Nb2CrMn (Fm-3m, no. 225), (110) surface, film thickness 8.6 Å | DFT-r2SCAN | theoretical electronic band gap: 0.00 eV
Hf2SbAsBi2 (P4mm, no. 99) | mBEEF | theoretical electronic band gap: 0.00 eV
ScS (P-6m2, no. 187), using the ScSe cell parameters | DFT-HSE06 | theoretical electronic band gap: 0.00 eV; vs observed: unstrained ScS (Fm-3m): band gap = 0 eV (a metal, no gap)
Sr2InBiP (P21/m, no. 11) | r2SCAN+rVV10 | theoretical electronic band gap: 0.00 eV
MoB2O6 (C2, no. 5) | DFT-r2SCAN | theoretical electronic band gap: 3.12 eV
Rb4CdNp3O12 (Im-3m) | DFT-r2SCAN | theoretical electronic band gap: 1.72 eV
CuMg30NiO32 (P4/mmm, no. 123) | DFT-HSE06 | theoretical electronic band gap: 2.88 eV
OsAl2 (I4/mmm), (101) surface, 8.9 Å film | DFT-HSE06 | theoretical electronic band gap: 0.00 eV
BaLa (P-6m2, no. 187) | BLYP | theoretical electronic band gap: 0.00 eV
Rb2MnFeC6N6 (Fm-3m, no. 225) | PBEsol+SOC | theoretical electronic band gap: 1.74 eV
Ni4Ge3Te (Pmm2, no. 25) | DFT-HSE06 | theoretical electronic band gap: 0.00 eV
ScTi2PdN (I4/mcm, no. 140) | rSCAN | theoretical electronic band gap: 0.00 eV